Formula  Symmetry  Theory  Magnetic moment per atom [μ_B/atom]  experiment
Y3SeO7  C2221  DFT (r2SCAN)  0.00  -
Cr4OF11  P1  r2SCAN+U  0.69  -
Mo3AlC  Cmcm  DFT (r2SCAN)  0.00  -
ZnCu2O2  #92  DFT (r2SCAN)  0.00  -
ordered ScHf0.5Ti0.5As2  #10  DFT (r2SCAN)  0.00  -
Fe2P  I4/mcm  DFT-PBEsol  0.93  Fe2P (P-62m): saturation moment per atom = 0.98 μB (single crystal, 4.2 K, magnetization along the principal axes)
La2Fe2Al2C  C2/m  DFT (r2SCAN)  0.00  -
BO  Immm  DFT (r2SCAN)  0.00  -
CoAuSn4  P4/mmm  DFT (r2SCAN)  0.09  -
Ni2V3N  #213  DFT (r2SCAN)  0.00  -
CaZn2  P63/mmc  DFT (r2SCAN)  0.00  -
CoTiGe  #189  DFT (r2SCAN)  0.00  -
Al3CoIr2  #123  r2SCAN+SOC  0.07  -
Ni2Sc5Y2  #64  DFT (r2SCAN)  0.24  -
NiSc2Si  #225  r2SCAN+rVV10  0.00  -
Nb3HfO6  #148  hybrid DFT (HSE06)  0.00  -